monoclinic ZnVO5P (space group C2/c) | r2SCAN+U | highest phonon frequency 1139 cm-1 | highest longitudinal phonon frequency at gamma 1133 cm-1 | mean phonon frequency 451 cm-1 | Debye temperature of the mean phonon frequency 864 K | widest phonon gap 179 cm-1 | zero point energy 83.8 meV/atom
rhombohedral Mg4GeSi (space group R-3m) | r²SCAN | highest phonon frequency 349 cm-1 | highest longitudinal phonon frequency at gamma 335 cm-1 | mean phonon frequency 213 cm-1 | Debye temperature of the mean phonon frequency 409 K | widest phonon gap 0 cm-1 | zero point energy 39.7 meV/atom
Ba3RuO6 (space group C2/m) | r²SCAN (remark: has imaginary modes; may be too low, without LO-TO splitting) | highest phonon frequency 704 cm-1
orthorhombic Ti3HfN4 (space group Cmmm) | r²SCAN | highest phonon frequency 630 cm-1 | mean phonon frequency 368 cm-1 | Debye temperature of the mean phonon frequency 706 K | widest phonon gap 164 cm-1 | zero point energy 68.5 meV/atom | isochoric specific heat at 298 K 0.399 J/(g K)
tetragonal NiSi3P4 (space group I-42m) | r²SCAN | highest phonon frequency 521 cm-1 | highest longitudinal phonon frequency at gamma 519 cm-1 | mean phonon frequency 322 cm-1 | Debye temperature of the mean phonon frequency 618 K | widest phonon gap 17 cm-1 | zero point energy 59.9 meV/atom
calcium carbonate-IIIb | r²SCAN | highest phonon frequency 1631 cm-1 | highest longitudinal phonon frequency at gamma 1631 cm-1 | mean phonon frequency 545 cm-1 | Debye temperature of the mean phonon frequency 1045 K | widest phonon gap 276 cm-1 | zero point energy 101.3 meV/atom; vs experiment: CaCO3 (calcite, R-3c): Debye temperature = 494.5 K (single crystal, 298 K, from elastic constants, Hill average from single-crystal elastic constants, ultrasonic pulse)
monoclinic Y2LaLi3Se6 (space group C2/m) | r²SCAN | highest phonon frequency 310 cm-1 | highest longitudinal phonon frequency at gamma 309 cm-1 | mean phonon frequency 139 cm-1 | Debye temperature of the mean phonon frequency 268 K | widest phonon gap 0 cm-1 | zero point energy 25.9 meV/atom
rhombohedral SnGe7Te8 (space group R3m) | r2SCAN+rVV10 | highest phonon frequency 181 cm-1 | mean phonon frequency 102 cm-1 | Debye temperature of the mean phonon frequency 196 K | widest phonon gap 0 cm-1 | zero point energy 19.0 meV/atom | isochoric specific heat at 298 K 0.237 J/(g K)
C40 tantalum disilicide | r²SCAN | highest phonon frequency 417 cm-1 | mean phonon frequency 261 cm-1 | Debye temperature of the mean phonon frequency 501 K | zero point energy 48.5 meV/atom | isochoric specific heat at 298 K 0.274 J/(g K); vs experiment: Debye temperature = 552 K (from elastic constants by resonant ultrasound spectroscopy)
monoclinic In2TlRb3O6 (space group C2/m) | r²SCAN | highest phonon frequency 484 cm-1 | highest longitudinal phonon frequency at gamma 479 cm-1 | mean phonon frequency 239 cm-1 | Debye temperature of the mean phonon frequency 459 K | widest phonon gap 41 cm-1 | zero point energy 44.5 meV/atom
mackinawite (FeS) (space group P4/nmm) | r2SCAN+rVV10 (remark: may be too low, without LO-TO splitting) | highest phonon frequency 355 cm-1
triclinic Mo2Hg2O7 (space group P-1) | r²SCAN | highest phonon frequency 977 cm-1 | mean phonon frequency 343 cm-1 | Debye temperature of the mean phonon frequency 658 K | widest phonon gap 37 cm-1 | zero point energy 63.7 meV/atom | isochoric specific heat at 298 K 0.300 J/(g K)
Ba2MnSe3 (space group Pnma) | r2SCAN+rVV10 | highest phonon frequency 236 cm-1 | mean phonon frequency 118 cm-1 | Debye temperature of the mean phonon frequency 227 K | widest phonon gap 13 cm-1 | zero point energy 22.0 meV/atom | isochoric specific heat at 298 K 0.256 J/(g K)
monoclinic Al2GaN3 (space group Cc) | r²SCAN | highest phonon frequency 866 cm-1 | highest longitudinal phonon frequency at gamma 866 cm-1 | mean phonon frequency 495 cm-1 | Debye temperature of the mean phonon frequency 950 K | widest phonon gap 49 cm-1 | zero point energy 92.1 meV/atom
rhombohedral AlAuS2 (space group R-3m) | r²SCAN | highest phonon frequency 504 cm-1 | highest longitudinal phonon frequency at gamma 504 cm-1 | mean phonon frequency 242 cm-1 | Debye temperature of the mean phonon frequency 465 K | widest phonon gap 0 cm-1 | zero point energy 45.1 meV/atom
orthorhombic AlPdRbF6 (space group Pnma) | r²SCAN | highest phonon frequency 704 cm-1 | highest longitudinal phonon frequency at gamma 704 cm-1 | mean phonon frequency 281 cm-1 | Debye temperature of the mean phonon frequency 540 K | widest phonon gap 8 cm-1 | zero point energy 52.3 meV/atom